Benchmark for T′-Sm2CuO4 (I4/mmm)

### Static dielectric constant
| source | value | notes |
|---|---|---|
| r2SCAN and HSE06 | 16.6 | calculated |
| measured | 19.5 | single crystal, in the basal plane, 300 K, infrared reflectance |

### Lattice constant c
| source | value | notes |
|---|---|---|
| DFT-PBEsol | 11.75 Å | calculated |
| measured | 11.973 Å | 298 K, powder XRD |

### Highest zone-center phonon (calculated without LO-TO splitting)
| source | value | notes |
|---|---|---|
| DFT (r2SCAN) | 531 cm⁻¹ | calculated |
| measured | 534 cm⁻¹ | single crystal, 300 K, infrared reflectance |

### Thermal expansion at 300 K
| source | value | notes |
|---|---|---|
| a learned potential, quasi-harmonic to first order, on a structure that the potential relaxed and DFT didn't | 11.2 10⁻⁶/K | calculated |
| measured | 12.6 10⁻⁶/K | polycrystal, 298 to 1173 K, dilatometry in air |

### Lattice constant a
| source | value | notes |
|---|---|---|
| DFT-PBEsol | 3.869 Å | calculated |
| measured | 3.909 Å | T', single crystal |
| measured | 3.914 Å | 298 K, powder XRD |
| measured | 3.91 Å | tetragonal |

### Heat capacity at 300 K
| source | value | notes |
|---|---|---|
| a learned potential, quasi-harmonic to first order, at constant pressure, on a structure that the potential relaxed and DFT didn't | 148.4 J/(K mol Sm2CuO4) | calculated |
| measured | 157.9 J/(mol K) | heat capacity, polycrystal, 298 K, DSC |
| measured | 152 J/(mol K) | heat capacity, 298 K, low-temperature calorimetry of Holubar et al. |